formula & symmetry & lab value & theory & vibrational entropy at 50 K [J/(mol K)] & vibrational entropy at 100 K [J/(mol K)] & vibrational entropy at 200 K [J/(mol K)] & vibrational entropy at 298 K [J/(mol K)] & vibrational entropy at 600 K [J/(mol K)] & vibrational entropy at 1000 K [J/(mol K)] \\
\hline
CoCr2Se3S & Cm & - & r2SCAN meta-GGA & 16.1 & 63.7 & 151.2 & 213.5 & 330.4 & 418.6 \\
MgCu2-type BaPd$_{2}$ & - & - & r2SCAN meta-GGA & 22.2 & 58.5 & 105.3 & 134.1 & 186.0 & 224.1 \\
Tl$_{2}$GeSe$_{3}$ & No. 2 & - & r2SCAN+rVV10 & 82.2 & 154.2 & 244.2 & 301.2 & 403.8 & 480.0 \\
CdZnS$_{2}$ & No. 8 & - & r2SCAN meta-GGA & 19.2 & 48.0 & 97.2 & 132.0 & 198.4 & 248.8 \\
ZnAl$_{2}$SiO$_{6}$ & No. 15 & - & r2SCAN meta-GGA & 12 & 41 & 106 & 163 & 298 & 415 \\
CoIn$_{2}$O$_{4}$ & No. 227 & - & r2SCAN+U & 9.1 & 35.0 & 93.1 & 144.2 & 252.0 & 338.1 \\
ScGeSbO6 & P42nm & - & r2SCAN meta-GGA & 4.5 & 24.3 & 82.8 & 139.5 & 270.0 & 378.0 \\
Al$_{3}$CrS$_{6}$ & No. 146 & - & r2SCAN meta-GGA & 8 & 44 & 141 & 221 & 381 & 506 \\
Ba$_{2}$Fe$_{3}$O$_{8}$ & No. 2 & - & r2SCAN+U & 25 & 81 & 191 & 283 & 482 & 641 \\
CsY(SeO$_{3}$)$_{2}$ & No. 205 & - & r2SCAN meta-GGA & 36 & 97 & 196 & 270 & 422 & 544 \\
KYS$_{2}$ & No. 166 & - & r2SCAN+rVV10 & 9.6 & 38.0 & 89.2 & 124.8 & 192.0 & 242.4 \\
Cd3PCl3 & P-3m1 & - & r2SCAN+rVV10 & 53.2 & 121.1 & 218.4 & 282.1 & 400.4 & 488.6 \\
MnFe$_{2}$Co$_{3}$ & No. 123 & - & r2SCAN meta-GGA & 3.6 & 28.2 & 93.0 & 143.4 & 241.8 & 316.8 \\
Cu3NbTe2Se2 & Cmm2 & - & r2SCAN+rVV10 & 40.0 & 112.0 & 223.2 & 296.8 & 432.0 & 533.6 \\
Mg$_{2}$ScCr$_{3}$Se$_{8}$ & No. 166 & - & r2SCAN meta-GGA & 42 & 141 & 321 & 445 & 680 & 857 \\
moganite-type AlPO4 & P2/c & AlPO4 (P3221): standard entropy = 90.78 J/(mol K) (298.15 K, low-temperature calorimetry) & r2SCAN meta-GGA & 6.6 & 22.8 & 57.6 & 88.8 & 164.4 & 232.8 \\
KSr4(BO3)3 & Ama2 & - & r2SCAN meta-GGA & 27 & 102 & 245 & 355 & 592 & 790 \\
Cu2ZnO4 & I41/a & - & r2SCAN meta-GGA & 7.0 & 30.8 & 86.1 & 133.7 & 238.0 & 323.4 \\
Na2Tl2B10O17 & C2/c & - & r2SCAN meta-GGA & 81 & 180 & 353 & 499 & 868 & 1209 \\
CuGe$_{2}$P$_{3}$ & No. 44 & - & r2SCAN meta-GGA & 12.6 & 43.8 & 106.8 & 156.0 & 253.2 & 327.6 \\
Ca$_{10}$(PO$_{4}$)$_{6}$S & No. 147 & - & r2SCAN meta-GGA & 45 & 193 & 504 & 758 & 1332 & 1812 \\
Na$_{6}$Pb$_{3}$P$_{4}$S$_{16}$ & No. 160 & - & r2SCAN meta-GGA & 148 & 368 & 713 & 957 & 1430 & 1792 \\
Ba3MnNb2O9 & P-3m1 & - & r2SCAN+U & 30 & 106 & 253 & 369 & 603 & 788 \\
CaZnCoF$_{6}$ & No. 163 & - & r2SCAN+U & 15.3 & 58.5 & 150.3 & 222.3 & 368.1 & 479.7 \\